{"compound": "Li3CeBi2S6", "space_group": "C2/m", "method": "r²SCAN", "formation energy [eV per atom]": -1.25}
{"compound": "Ba2CaAl2P4", "space_group": "C2/m", "method": "r2SCAN+rVV10", "formation energy [eV per atom]": -1.19}
{"compound": "IrPt8", "space_group": "I4/mmm", "system": "(110) surface, 5.9 Å film", "method": "HSE06", "calculated band gap [eV]": 0.00}
{"compound": "C7H2Cl3N", "space_group": "P2_1/c", "method": "r2SCAN+rVV10", "volume [Å³ per atom]": 14.9}
{"compound": "Ba5Sn2As6", "space_group": "Pbam", "method": "r2SCAN+rVV10", "mean Bader charge (Ba) [e]": 1.33, "mean Bader charge (Sn) [e]": 0.59, "mean Bader charge (As) [e]": -1.30}
{"compound": "Mg2SeI2", "space_group": "P-3m1", "method": "rev-vdW-DF2", "bulk modulus [GPa]": 25}
{"compound": "WNiPt6", "space_group": "I4/mmm", "method": "r²SCAN", "nearest neighbours (Ni–Pt) [Å]": 2.65, "nearest neighbours (W–Pt) [Å]": 2.65, "nearest neighbours (Pt–Pt) [Å]": 2.75}
{"compound": "Hf5CoSn3", "space_group": "P63/mcm", "method": "r²SCAN", "electrons per atom (filled shells, Sn 5p)": 3.0, "band centre from the Fermi level (filled shells, Sn 5p) [eV]": -3.04}
{"compound": "Hf4ZrS9Te", "space_group": "P3m1", "system": "+1.5% uniaxial strain along [11-20]", "method": "r2SCAN+D3(BJ)", "lowest optical phonon at the zone centre (negative if imaginary) [cm⁻¹]": 12.35}
{"compound": "InGa7As8", "space_group": "F-43m", "method": "r2SCAN + spin-orbit coupling", "remark": "The undoped crystal's own electrons and holes change the coefficient by 10 μV/K or more up to 10¹⁸ per cm³ at 900 K, and the second set's often at heavier doping and lower temperature too. Those values hang on the gap, and on giving electrons and holes the same relaxation time. r2SCAN usually makes a gap too narrow. HSE06 gives these bands a gap of 1.00 eV", "undoped conductivity over relaxation time (600 K) [×10¹⁸ per Ω m s]": 0.012, "undoped conductivity over relaxation time (900 K) [×10¹⁸ per Ω m s]": 0.14}
{"compound": "Ag3AsSe4", "space_group": "P-43m", "method": "r²SCAN", "density of states within about 0.4 eV of the Fermi level [states/eV per atom]": 0.383}
{"compound": "MgSc2RuC", "space_group": "P4/mmm", "system": "neutral Mg monovacancy, 30 atoms per supercell", "method": "HSE06", "density of states within about 0.4 eV of the Fermi level [states/eV per atom]": 0.272}
{"compound": "AlB2-type chromium diboride", "space_group": "P6/mmm", "method": "LAK", "longitudinal speed of sound [km/s]": 10.2, "transverse speed of sound [km/s]": 6.50, "Debye temperature [K]": 1054, "experiment": "Debye temperature = 726 K"}
{"compound": "glaserite-type thallium(I) molybdate", "space_group": "P-3m1", "method": "r2SCAN+rVV10", "calculated least direct gap [eV]": 3.39}
{"compound": "Sr3Pb3N2Bi2", "space_group": "P-6m2", "system": "superlattice with a 1 + 1 repeat", "method": "GGA-PBEsol", "formation energy [eV per atom]": -0.40}
{"compound": "Ti5VCo4", "space_group": "P4/mmm", "method": "r²SCAN", "bulk modulus [GPa]": 146}
{"compound": "KZn4Sb3O12", "space_group": "R3", "method": "r²SCAN", "rms displacement at 298 K (O, c) [Å]": 0.081, "rms displacement at 298 K (O, perpendicular to c) [Å]": 0.083}
{"compound": "F-43m BeS(111)B on P63/mmc WSe2(0001)", "method": "r2SCAN+rVV10", "work of separation [J/m²]": 0.551, "shortest distance across [Å]": 2.26, "interface dipole [eV]": 1.24}
{"compound": "Fe2Rh5Zn", "space_group": "I4/mmm", "method": "r²SCAN", "elastic constant (C11) [GPa]": 281, "elastic constant (C12) [GPa]": 174, "elastic constant (C13) [GPa]": 187, "elastic constant (C33) [GPa]": 301, "elastic constant (C44) [GPa]": 117, "elastic constant (C66) [GPa]": 121}
{"compound": "AgZn2GaO4", "space_group": "I-42m", "system": "neutral Ga-on-Ag antisite, 32 atoms per supercell", "method": "HSE06", "calculated widest gap near the Fermi level [eV]": 0.788, "calculated gap between filled and empty levels [eV]": 0.000}
{"compound": "nickel monosilicide", "space_group": "Immm", "method": "RPA@r2SCAN", "remark": "doubtful: it includes the strain energy of another functional's geometry", "formation energy [eV per atom]": -0.21, "experiment": "NiSi (Pnma): formation enthalpy = -86.3 kJ/mol"}
{"compound": "LiAlSi2As4", "space_group": "I-4", "system": "Cu on Li's site", "method": "the study of a defect (r2SCAN, against HSE06's band edges)", "defect's formation energy in mid-gap, under the growth that favours it [eV]": -0.15}
{"compound": "C6F8O4", "space_group": "P-1", "system": "pressurized to 3 GPa", "method": "r2SCAN+D4", "remark": "doubtful", "mean electron effective mass [electron masses]": 4.85}
{"compound": "PdPt4Cu", "space_group": "P4/mmm", "method": "r²SCAN", "unscreened plasma energy of free electrons [eV]": 6.55, "least unscreened plasma energy over polarisations [eV]": 5.75, "plasmonic quality −ε1/ε2 at 633 nm": 1.0, "sunlight absorbed by an opaque piece [%]": 23, "daylight through a 10 nm film [%]": 20, "width of hyperbolic range [eV]": 0.00}
{"compound": "Cs3Fe2F9", "space_group": "P6_3/mmc", "method": "r2SCAN+U and HSE06", "electronic permittivity": 2.28, "ionic permittivity": 4.51, "refractive index": 1.51, "birefringence": 0.010, "reflectance below the gap": 0.041, "electronic polarisability [Å³ per formula unit]": 18.3}
{"compound": "PbNb(PO4)2", "space_group": "C2/m", "method": "r²SCAN", "calculated band gap [eV]": 0.92}
{"compound": "D03 TaW3", "method": "r²SCAN", "mean on site force constant (Ta) [N/m]": 313, "mean on site force constant (W) [N/m]": 294}
{"compound": "Ag2CdSiS3Te", "space_group": "Cm", "method": "GGA-PBEsol", "volume [Å³ per atom]": 23.4}
{"compound": "MgAl2TiO6", "space_group": "R3", "method": "r²SCAN", "energy above hull [meV/atom]": 46, "cohesive energy [eV/atom]": 6.29, "density [g/cm³]": 3.98}
{"compound": "FeNi14As", "space_group": "P4/mmm", "method": "r²SCAN", "field gradient Vzz (Fe) [×10²¹ V/m²]": -1.42, "field gradient's asymmetry (Fe)": 0.00, "field gradient Vzz (As) [×10²¹ V/m²]": -0.51, "field gradient's asymmetry (As)": 0.00, "quadrupole coupling size (As) [MHz]": 3.81, "highest NQR line (As) [MHz]": 1.91}
{"compound": "Sr2CaWO6", "space_group": "P21/c", "system": "O vacancy, site 4e at 0.27 0.73 0.45", "method": "DD-RSH-CAM", "remark": "further charges may be stable", "transition level above valence band (+2/+1) [eV]": 4.63, "transition level below conduction band (+2/+1) [eV]": 1.37, "transition level above valence band (+1/0) [eV]": 5.10}
{"compound": "Ba3MgO", "space_group": "Pm-3m", "method": "SevenNet-0 (machine-learned potential)", "lowest optical phonon at the zone centre (negative if imaginary) [cm⁻¹]": 51.80}